Simulation summary

Ru2NiSi (P4/mmm)
functional: r²SCAN
field gradient Vzz (Ru): 2.82 ×10²¹ V/m²
field gradient's asymmetry (Ru): 0.18
quadrupole coupling size (Ru): 31.4 MHz
highest NQR line (Ru): 9.37 MHz
field gradient Vzz (Ni): 0.17 ×10²¹ V/m²
field gradient's asymmetry (Ni): 0.00

La2Au5Al5 (Pmmm)
functional: r²SCAN
mean Bader charge (La): 1.58 e
mean Bader charge (Au): -1.72 e
mean Bader charge (Al): 1.09 e

Ir2O3 (Pm)
functional: r²SCAN
density: 12.93 g/cm³
energy above competing phases: 68 meV/atom
states at Fermi level: 0.54 per eV per atom

Na3Cr2PaTe6 (C2/m)
functional: r2SCAN+rVV10
states at the Fermi level per eV per atom of its element (Cr 3d): 0.51
states at the Fermi level per eV per atom of its element (Pa 6d): 0.082
states at the Fermi level per eV per atom of its element (Pa 5f): 1.48
states at the Fermi level per eV per atom of its element (Te 5s): 0.010
states at the Fermi level per eV per atom of its element (Te 5p): 0.14

Mg2Al4Si5O18 (Cccm)
functional: r²SCAN
volume: 13.4 Å³/atom
experimental value: volume = 13.36 Å³/atom (diffraction)

Zn2Al3CrO8 (R-3m), temperature: 300 K
functional: r2SCAN+U
frequency below which heat is carried (50%): 92 cm-1
frequency below which heat is carried (90%): 270 cm-1

Ce3Sn5 (Cmcm)
functional: r²SCAN
density: 7.43 g/cm³

La5Ge2Sb (I4/mcm)
functional: r²SCAN
formation energy: -0.95 eV/atom

ZnBeTe2 (Pmn21), Zn on Te's site, site 2a at 0 0.86 0.23
functional: r2SCAN+rVV10 with HSE06 band edges
transition level above valence band (-1/-2): 1.77 eV
transition level below conduction band (-1/-2): 0.85 eV

anti-Ruddlesden–Popper Ca4As2O (I4/mmm)
functional: r²SCAN
distance to the next valence band: 0.00 eV

Sb2TeSe2 (R3m)
functional: r2SCAN + SOC
remark: The undoped crystal's own electrons and holes change the coefficient by 10 μV/K or more up to 10¹⁹ per cm³ at 600 K and up to 10²⁰ at 900 K, and the second set's often at heavier doping and lower temperature too. Those values hang on the gap, and on giving electrons and holes the same relaxation time. r2SCAN usually makes a gap too narrow. HSE06 gives these bands a gap of 0.32 eV
undoped Seebeck coefficient with scattering by density of states (300 K): -61 μV/K
undoped Seebeck coefficient with scattering by density of states (600 K): -120 μV/K
undoped Seebeck coefficient with scattering by density of states (900 K): -106 μV/K

Pb3ZnSTe3 (R3m)
functional: HSE06
mean electron effective mass: 0.47 m_e

BaNiO3-type BaTiSe3, negative charge carriers (e⁻)
functional: HSE06 + SOC
highest power factor over relaxation time (300 K): 17 ×10¹⁰ W/(m K² s)
highest power factor over relaxation time (600 K): 25 ×10¹⁰ W/(m K² s)
highest power factor over relaxation time (900 K): 24 ×10¹⁰ W/(m K² s)

Rb2AsH (Cmcm)
functional: HSE06
calculated band gap: 1.64 eV

Rb2SrBeH6 (P1)
functional: r²SCAN
net magnetic moment: 0.00 μB/atom

K2ThTeO6 (Fm-3m)
functional: r²SCAN
calculated least direct gap with spin-orbit coupling: 4.01 eV

TiVGe (I4/mmm)
functional: PBEsol
lowest optical phonon at the zone centre (negative if imaginary): 132.4 cm⁻¹

Co4IrAl5 (P4/mmm)
functional: MS-B86bl
remark: doubtful: the cells may be in different spin or electronic states, so their differences needn't come from the stated change
density of states within about 0.2 eV of the Fermi level: 0.291 states/eV per atom

interface between Al3Ir and a-HfO2
functional: r2SCAN with HSE06 band edges
remark: a learned potential made the glass; doubtful
hole barrier: 4.319 eV

NdPmBr3 (C2/m)
functional: r2SCAN+rVV10
hole mass (along b): 2.1 m_e
hole mass (at 14° from a): 2.6 m_e
hole mass (at 14° from the normal to the ab plane): 7.7 m_e

La2Au4Al3 (Cmce)
functional: r²SCAN
volume: 20.8 Å³/atom

KHg2SnBr8 (P-1)
functional: HSE06
sizes of the largest moments within atomic spheres (Sn): 0.23 μB
sizes of the largest moments within atomic spheres (Br): 0.13 μB

ilmenite MgSnO3
functional: r²SCAN
energy above hull: 9 meV/atom
cohesive energy: 5.01 eV/atom
density: 5.62 g/cm³
formation energy with spin-orbit coupling: -2.305 eV/atom

Ba2Cu5Al5 (Amm2)
functional: r²SCAN
states at the Fermi level: 0.31 per eV per atom